First-principles data

1. La3Ni7B2 (R-3m): PBEsol+DMFT at 600 K with a fixed double counting, paramagnetic DMFT gap in the paramagnetic phase 0.0 eV, ratio of the DMFT effective mass to the band mass 1.3, DMFT electronic specific heat coefficient per formula unit 25.0 mJ/(mol K²), max. local √⟨m_z²⟩ (DMFT) 1.04 Bohr magnetons, maximum persistent local moment μ_loc (one Cartesian component, paramagnetic DMFT) 0.1 Bohr magnetons
2. Mn2Au (I4/mmm), double counting: fixed, kelvin: 600: PBEsol+DMFT at 600 K with a fixed double counting, paramagnetic DMFT gap in the paramagnetic phase 0.0 eV, maximum persistent local moment μ_loc (one Cartesian component, paramagnetic DMFT) 3.7 Bohr magnetons, max. local √⟨m_z²⟩ (DMFT) 3.82 Bohr magnetons; vs experiment: Mn2Au (tetragonal I4/mmm): band gap 0 eV (metallic, no gap)
3. W3Mn3Be2B (P-62m), double counting: fixed, kelvin: 600: PBEsol+DMFT at 600 K with a fixed double counting, paramagnetic DMFT gap in the paramagnetic phase 0.0 eV, ratio of the DMFT effective mass to the band mass 1.2, DMFT electronic specific heat coefficient per formula unit 3.3 mJ/(mol K²), maximum persistent local moment μ_loc (one Cartesian component, paramagnetic DMFT) 0.1 Bohr magnetons, max. local √⟨m_z²⟩ (DMFT) 1.85 Bohr magnetons
4. MnO(OH)·H2O (P2_1), double counting: following, kelvin: 600: PBEsol+DMFT at 600 K, paramagnetic DMFT gap in the paramagnetic phase 2.2 eV, maximum persistent local moment μ_loc (one Cartesian component, paramagnetic DMFT) 3.9 Bohr magnetons, max. local √⟨m_z²⟩ (DMFT) 3.98 Bohr magnetons